We ran r²SCAN+U on Ta2NiMg2O8 (#15) and found that its bulk modulus B0 is 160 GPa. When Fr2PtSb (Amm2) is calculated with r²SCAN+rVV10, the DOS(EF) (with SOC) is 0.37 per eV per atom. We ran PET-MAD-S 1.6 (machine-learned potential) on Nb3Au (Pm-3n) (+1% biaxial strain in the (110) plane, other dimensions held) and found that its lowest zone-centre optic mode frequency (negative when imaginary) is 43.13 cm-1. We ran r²SCAN+rVV10 on aluminum trichloride(110) (#12) (terminated by Cl over Cl and Al) and found that its E − E_VBM of occupied surface states is 0.66 eV and its direction-averaged surface stress (tensile positive) is -0.3 N/m. When 1T-titanium(IV) sulfide is calculated with LDA (VWN), the electronic density of states near the Fermi level (within about 0.2 eV) is 0.185 states/eV per atom and the average vF is 2.845 10⁵ m/s. When a P_Se center (site 5 of 5) in Zn5MgSSe5 (#6) (1 of 10 replaced) is calculated with r2SCAN, the lattice parameter along the a axis is 6.904 Å, the unit-cell edge length b is 3.965 Å, the c-axis length is 9.852 Å, the avg. dopant–NN distance (4 neighbors) is 2.328 Å and the relative variation of the volume per atom is -1.140 %. We ran r²SCAN+SOC on a v_Sb× center in In3Sc10Sb3 (#189) (supercell of 32 atoms) and found that its electronic density of states near the Fermi level (within about 0.4 eV) is 0.810 states/eV per atom. We ran r²SCAN+rVV10 on Hg7In32MoSe24 (P1) and found that its V/N is 27.6 A^3/atom. When MnCaGe2O7 (#5) is calculated with HSE06, the largest magnitude of the magnetisation integrated over one Mn-centred atomic sphere is 2.62 μB. When Hf2Sc7 (#162) is calculated with r2SCAN, the modulus of elasticity in shear is 23.4 GPa, the modulus of elasticity in tension is 62.4 GPa, the lateral contraction ratio ν is 0.33, the theoretical density is 5.13 g/cc, the hydrostatic bulk modulus is 61.4 GPa and the universal anisotropy is 1.8. When Ti3ZrN4 (#221) (at 300 kelvin) is calculated with r2SCAN, the frequency at which the normalised accumulated lattice thermal conductivity reaches 50% is 134 cm-1 and the frequency at which the normalised accumulated lattice thermal conductivity reaches 90% is 199 cm-1. We ran r²SCAN+rVV10 on ScCsPo2 (#194) and found that its nearest-neighbour bond length d(Sc–Po) is 3.04 Å and its nearest-neighbour bond length d(Cs–Po) is 3.81 Å. When half-Heusler SnPtTi is calculated with HSE06, corrected for spin-orbit coupling, the computed electronic band gap is 1.27 eV. We ran r2SCAN on SnGaTi6 (#38) and found that its enthalpy of formation is -0.32 eV per atom. We ran r2SCAN on CaBa2F8 (#8) and found that its elastic tensor component C44 is 21.6 GPa, its elastic tensor component C55 is 21.4 GPa, its elastic tensor component C66 is 27.4 GPa, its elastic tensor component C15 is -1.2 GPa, its elastic tensor component C25 is 12.9 GPa and its elastic tensor component C35 is 4.5 GPa. We ran r2SCAN on Sr2Zn15Ga2 (R-3m) and found that its enthalpy of formation is -0.20 eV per atom. We ran r2SCAN on In2PbS4 (#62) and found that its electron–LO-phonon coupling constant αe is 2.14, its polaron binding energy E_pol (electron) is 58 meV, its hole Fröhlich coupling constant is 2.41, its E_bind of the hole polaron is 65 meV and its averaged LO-phonon energy ELO is 26 meV. We ran HSE06 on ZnAs (Pbca) and found that its computed electronic band gap is 0.90 eV. Measurements on it find a band gap of 0.9 eV (diffuse reflectance). When Cu5Cr2O10 (P-1) is calculated with r²SCAN+U, the maximum sphere-projected spin moment is 0.67 μB. We ran r2SCAN on IrNaIO6 (#149) and found that its in-plane (ab) hole effective mass is 2.1 mₑ and its hole effective mass along c is 24 mₑ. We ran r²SCAN+rVV10 on Sr5Sb2OS (P4/mmm) and found that its energy above hull (E_hull) is 70 meV atom⁻¹, its cohesive energy per atom is 4.28 eV per atom, its theoretical density is 4.44 g/cc and its SOC-corrected formation energy is -1.918 eV per atom. We ran r2SCAN on the dilute limit of Au doping in ZrHf5N6 (#12) and found that its dissolution energy of gold is 3.68 eV, its enthalpy of solution of Au at saturation is 3.70 eV and its volume change per Au solute atom is 4.4 Å^3. We ran PBEsol on LaScPt2Zn (I-4m2) (-3% biaxial strain in the (001) plane) (remark: without LO-TO splitting) and found that its highest Γ-point phonon frequency is 260 cm-1. We ran r²SCAN+rVV10 on Ca2CuO2Br2 (I4/mmm) and found that its bulk modulus B0 is 45 GPa.